DFT results

formula  symmetry  observed  theory  calculated band gap [eV]
orthorhombic SbF3  #19  SbF3 (Ama2): optical gap 4.3 eV (UV-vis-NIR absorption edge)  r²SCAN  5.2